Calculated properties

Fe₃B₂ [P4/mbm, No. 127] by DFT (PBEsol) -> shear modulus 139 GPa, modulus of elasticity in tension 355 GPa
Au by r2SCAN meta-GGA -> shear modulus 18.5 GPa, modulus of elasticity in tension 53.5 GPa, Poisson's ratio σ 0.44, ρ 18.7 g/cm3, bulk modulus 154 GPa, universal anisotropy index A^U 0.98 [lab value: shear modulus 27 GPa (polycrystal, pure, annealed), Young's modulus 78.5 GPa (fcc, hard-drawn metal), Poisson's ratio 0.42 (fcc), density 19.3 g/cm³ (fc cubic, 293 K), bulk modulus 165 GPa (typical value)]
Y₃Ga₅O₁₂ [Ia-3d, No. 230] by r2SCAN meta-GGA -> shear modulus 90 GPa, modulus of elasticity in tension 230 GPa [lab value: shear modulus 92 GPa (garnet, single crystal, average from measured elastic constants, Brillouin scattering), Young's modulus 235 GPa (garnet, single crystal, average from measured elastic constants, Brillouin scattering)]
HfTiGe₂Sb₂ [P4mm, No. 99] by r2SCAN meta-GGA -> shear modulus 82.7 GPa, modulus of elasticity in tension 198 GPa, Poisson's ratio σ 0.19, ρ 8.61 g/cm3, bulk modulus 108 GPa, universal anisotropy index A^U 0.13
Zr₂IrAu₃ [Amm2, No. 38] by r2SCAN meta-GGA -> shear modulus 63 GPa, modulus of elasticity in tension 168 GPa
La2RuCu [Amm2] by r2SCAN meta-GGA -> shear modulus 12.2 GPa, modulus of elasticity in tension 34.2 GPa, Poisson's ratio σ 0.40, ρ 7.72 g/cm3, bulk modulus 54.6 GPa, universal anisotropy index A^U 2.4
KSmTe₂ [R-3m, No. 166] by r²SCAN+rVV10 -> shear modulus 19.7 GPa, modulus of elasticity in tension 48.8 GPa, Poisson's ratio σ 0.24, ρ 5.12 g/cm3, bulk modulus 31.0 GPa, universal anisotropy index A^U 0.95
Sc₂Mg₂Zn [I4/mmm, No. 139] by r2SCAN meta-GGA -> shear modulus 32.1 GPa, modulus of elasticity in tension 80.7 GPa, Poisson's ratio σ 0.26, ρ 3.18 g/cm3, bulk modulus 55.1 GPa, universal anisotropy index A^U 3.7
orthorhombic perovskite SrOsO₃ by r2SCAN meta-GGA -> shear modulus 73.8 GPa, modulus of elasticity in tension 197 GPa, Poisson's ratio σ 0.34, ρ 8.78 g/cm3, bulk modulus 199 GPa, universal anisotropy index A^U 0.53
ZnAlON [Pmc2₁, No. 26] by r2SCAN meta-GGA -> shear modulus 79 GPa, modulus of elasticity in tension 206 GPa
SrZnSi [P6₃/mmc, No. 194] by r2SCAN meta-GGA -> shear modulus 43.9 GPa, modulus of elasticity in tension 104 GPa, Poisson's ratio σ 0.18, ρ 4.21 g/cm3, bulk modulus 53.7 GPa, universal anisotropy index A^U 0.41 [lab value: density 4.13 g/cm³ (Ni2In type, direct density measurement)]
RhPt₅ [P4/mmm, No. 123] by r2SCAN meta-GGA -> shear modulus 75 GPa, modulus of elasticity in tension 206 GPa
LuBi2O4Br [P4/mmm] by r2SCAN meta-GGA -> shear modulus 43.4 GPa, modulus of elasticity in tension 110 GPa, Poisson's ratio σ 0.26, ρ 8.94 g/cm3, bulk modulus 68.6 GPa, universal anisotropy index A^U 1.5
Pd₅In [P-62m, No. 189] by r2SCAN meta-GGA -> shear modulus 47.0 GPa, modulus of elasticity in tension 129 GPa, Poisson's ratio σ 0.37, ρ 11.5 g/cm3, bulk modulus 169 GPa, universal anisotropy index A^U 0.29
D019 ZrNi3 [P63/mmc] by r2SCAN meta-GGA -> shear modulus 77.8 GPa, modulus of elasticity in tension 205 GPa, Poisson's ratio σ 0.32, ρ 8.65 g/cm3, bulk modulus 188 GPa, universal anisotropy index A^U 0.16 [lab value: density 8.3 g/cm³]
CoInF₅ [C2/c, No. 15] by r²SCAN+U -> shear modulus 35.7 GPa, modulus of elasticity in tension 95.7 GPa, Poisson's ratio σ 0.34, ρ 4.68 g/cm3, bulk modulus 98.0 GPa, universal anisotropy index A^U 3.4
ZrCu₄Al₈ [I4/mmm, No. 139] by r2SCAN meta-GGA -> shear modulus 69.5 GPa, modulus of elasticity in tension 176 GPa, Poisson's ratio σ 0.27, ρ 4.96 g/cm3, bulk modulus 125 GPa, universal anisotropy index A^U 0.16
La5Ge4 [Pnma] by r2SCAN meta-GGA -> shear modulus 27 GPa, modulus of elasticity in tension 70 GPa
CsHoSiS₄ [P2₁2₁2₁, No. 19] by r²SCAN+rVV10 -> shear modulus 15.4 GPa, modulus of elasticity in tension 39.4 GPa, Poisson's ratio σ 0.28, ρ 4.12 g/cm3, bulk modulus 28.7 GPa, universal anisotropy index A^U 1.4 [lab value: CsHoSiS4 (orthorhombic): density 4.053 g/cm³ (X-ray density)]
LaP [P6₃/mmc, No. 194] by r2SCAN meta-GGA -> shear modulus 44 GPa, modulus of elasticity in tension 110 GPa
C₁₄H₁₄Cl₂N₄Zn [P2₁, No. 4] by r²SCAN+rVV10 -> shear modulus 7.3 GPa, modulus of elasticity in tension 18.6 GPa, Poisson's ratio σ 0.28, ρ 1.72 g/cm3, bulk modulus 13.4 GPa, universal anisotropy index A^U 2.1
YbMn2As2 [P-3m1] by r2SCAN meta-GGA -> shear modulus 43.7 GPa, modulus of elasticity in tension 106 GPa, Poisson's ratio σ 0.21, ρ 6.94 g/cm3, bulk modulus 61.6 GPa, universal anisotropy index A^U 0.21
Sr₂V₅O₉ [P4/mmm, No. 123] by r2SCAN meta-GGA -> shear modulus 114 GPa, modulus of elasticity in tension 284 GPa
Co₃CdN [Pm-3m, No. 221] by r2SCAN meta-GGA -> shear modulus 96 GPa, modulus of elasticity in tension 249 GPa
La₂RuN₃ [Immm, No. 71] by r2SCAN meta-GGA -> shear modulus 84.1 GPa, modulus of elasticity in tension 214 GPa, Poisson's ratio σ 0.27, ρ 7.49 g/cm3, bulk modulus 153 GPa, universal anisotropy index A^U 0.44
Ir₂WGa [P4/mmm, No. 123] by r2SCAN meta-GGA -> shear modulus 137 GPa, modulus of elasticity in tension 355 GPa, Poisson's ratio σ 0.30, ρ 18.5 g/cm3, bulk modulus 289 GPa, universal anisotropy index A^U 0.47
PtCuGa4 [P4/mmm] by r2SCAN meta-GGA -> shear modulus 31.7 GPa, modulus of elasticity in tension 86.7 GPa, Poisson's ratio σ 0.37, ρ 8.90 g/cm3, bulk modulus 108 GPa, universal anisotropy index A^U 0.55
MoMn₅C₃ [Cm, No. 8] by DFT (PBEsol) -> shear modulus 108 GPa, modulus of elasticity in tension 284 GPa
LaNiGa₂ [Cmcm, No. 63] by r2SCAN meta-GGA -> shear modulus 39.0 GPa, modulus of elasticity in tension 102 GPa, Poisson's ratio σ 0.30, ρ 7.26 g/cm3, bulk modulus 85.1 GPa, universal anisotropy index A^U 0.95
ErPO4 [I41/amd] by r2SCAN meta-GGA -> shear modulus 73.2 GPa, modulus of elasticity in tension 191 GPa, Poisson's ratio σ 0.30, ρ 6.24 g/cm3, bulk modulus 158 GPa, universal anisotropy index A^U 2.7 [lab value: bulk modulus 168 GPa]
AgZn₅Al₆ [Cmmm, No. 65] by r2SCAN meta-GGA -> shear modulus 28.4 GPa, modulus of elasticity in tension 77.0 GPa, Poisson's ratio σ 0.36, ρ 5.30 g/cm3, bulk modulus 90.1 GPa, universal anisotropy index A^U 2.4
Li₂TiV₂O₆ [C2/m, No. 12] by r²SCAN+U -> shear modulus 62 GPa, modulus of elasticity in tension 156 GPa